Calculated properties

We ran r2SCAN with the coupling to phonons on B1 ScS (spin-orbit: if heavy) and found that its Sommerfeld constant from r2SCAN with any spin-orbit coupling correction included is 4.51 mJ/(mol K²). In the lab, ScS (Fm-3m) shows a Sommerfeld coefficient of 5.16 mJ/(mol K²) (below 9 K, from the specific heat, on a polycrystal).